SrGa2As2 [P2/m]; r2SCAN; ρ 5.13 g/cc; formation energy with respect to competing phases -21 meV atom⁻¹; cohesive energy 3.43 eV per atom; vs experimental value: density 5.175 g/cm³ (monoclinic, 200 K, X-ray density)
Sn2CsBr5 [Ima2]; r2SCAN+rVV10; computed Eg (direct) 2.94 eV; vs experimental value: Sn2CsBr5 (I4/mcm): optical gap 3.3 eV (powder, diffuse reflectance)
TiGeN2O [Cc], +0.75% [001]/[100] shear strain; GW (G0W0 from PBE); computed electronic band gap 4.35 eV
ZnNa2Ge [F-43m]; PET-OMat-S (machine-learned potential); second-order elastic constant C11 48.80 GPa; second-order elastic constant C12 21.21 GPa; second-order elastic constant C44 -8.94 GPa
SnGaZnP3 [Cm]; r2SCAN with spin-orbit coupling; ΔE_valley (VBM, r2SCAN) 0.000 meV
ScGaO3 [C2/m]; r2SCAN; ΔHf -2.97 eV per atom
BeMnF4 [Pnma]; r2SCAN+U; computed electronic band gap 4.75 eV
LuBi2O4Cl [P4/mmm]; r2SCAN; atomic volume 16.4 Å³/atom; vs experimental value: volume 16.18 Å³/atom (diffraction)
W2Cu2O6Se [Fd-3m]; r2SCAN; net spin moment 0.00 μ_B/atom
GaInN2 [P-4m2]; PET-OMat-S (machine-learned potential); ΔHf -0.19 eV per atom
PbV2O6 (lead metavanadate) [C2/m]; r2SCAN+rVV10; atomic volume 12.2 Å³/atom
ScCsO2 [I-42d]; PBEsol; total (electronic + ionic) dielectric constant 12.3